DFT results

compound & space group & system & functional & volume per atom [Å³/atom] & observed \\
\hline
cubic AgTi & Pm-3m & - & r2SCAN-L & 18 & AgTi (P4/mmm): volume = 17.17 Å³/atom (diffraction) \\
rock-salt InN & Fm-3m & under uniaxial strain of -1.5% in the [110] direction & MS-B86bl & 13 & unstrained InN (P63mc): volume = 15.39 Å³/atom (diffraction) \\
tetragonal SnIn & P4/mmm & (1+1) SL & WC & 26 & - \\
orthorhombic FeNa$_{3}$As$_{2}$ & Ibam & - & r2SCANh & 23 & - \\
orthorhombic Ag$_{3}$LaBa & Cmcm & - & r2SCAN meta-GGA & 29 & - \\
NaCl-type ScSb & - & - & r2SCAN meta-GGA & 25 & volume = 25.14 Å³/atom (diffraction) \\
SrPbN2 & I-42d & - & WC & 18 & - \\
CsK2InCl4 & P2/m & - & r2SCAN+rVV10 & 33 & - \\
PtB & P-3m1 & - & r2SCAN meta-GGA & 12 & PtB (P63/mmc): volume = 9.91 Å³/atom (diffraction) \\
trigonal Hg$_{2}$BeTe$_{3}$ & P3m1 & - & r2SCAN meta-GGA & 31 & - \\
CaRuC & P4/nmm & - & GGA-PBEsol & 19 & - \\
monoclinic Ta$_{10}$TiZr & C2/m & - & GGA-PBEsol & 18 & - \\
Ag2AuZn8 & C2/m & - & r2SCAN meta-GGA & 16 & - \\
monoclinic LaCN$_{2}$Cl & P2$_{1}$/m & (001) in-plane biaxial strain of -1.2% & GGA-PBEsol & 15 & unstrained LaCN2Cl (P21/m): volume = 15.92 Å³/atom (diffraction) \\
monoclinic C$_{6}$HF$_{2}$N$_{3}$O$_{6}$ & C2 & 1.5 GPa & PET-OMat-S+D3(BJ) (machine-learned potential) & 11 & - \\
tetragonal Zn$_{2}$V$_{6}$N & P4/mmm & - & r2SCAN meta-GGA & 12 & - \\
monoclinic Fe$_{2}$NiCl$_{6}$ & P2$_{1}$ & - & r2SCAN+U+rVV10 & 21 & - \\
LiInRuH6 & P312 & - & GGA-PBEsol & 10 & - \\
monoclinic BaSb$_{2}$As & C2/m & - & r2SCAN+rVV10 & 33 & - \\
NiIrSi & Pnma & - & r2SCAN meta-GGA & 12 & - \\
triclinic C$_{6}$H$_{2}$B$_{2}$Cl$_{2}$S$_{4}$ & P-1 & 2 GPa & r2SCAN+D3(BJ) & 15 & - \\
hexagonal NaRbCs$_{4}$As$_{2}$ & P-6m2 & - & r2SCAN+rVV10 & 42 & - \\
orthorhombic RhSbS$_{3}$ & Pnma & - & r2SCAN meta-GGA & 20 & - \\
orthorhombic CuGe$_{2}$As$_{3}$ & Imm2 & - & GGA-PBEsol & 22 & - \\
monoclinic TaTi$_{2}$C & C2/m & - & r2SCAN meta-GGA & 14 & - \\
trigonal AlBP$_{2}$ & P3m1 & under uniaxial strain of -2% in the [11-20] direction & r2SCAN meta-GGA & 16 & - \\
orthorhombic VMgO$_{3}$ & Pnma & - & r2SCAN+U & 10 & VMgO3 (Cmmm): volume = 13.88 Å³/atom (diffraction) \\
trigonal Be$_{2}$BaP$_{2}$ & P-3m1 & - & GGA-PBEsol & 18 & - \\
trigonal Mg$_{2}$SeBr$_{2}$ & P-3m1 & - & r2SCAN+rVV10 & 24 & - \\
rhombohedral Zn$_{2}$Cu$_{15}$Sr$_{2}$ & R-3m & - & r2SCAN meta-GGA & 14 & - \\
Be3ZnS3Te & R3m & - & r2SCAN meta-GGA & 18 & - \\
monoclinic Si$_{3}$C$_{2}$ & Cm & (001) in-plane biaxial strain of +1.6% & HSE06 hybrid DFT & 12 & - \\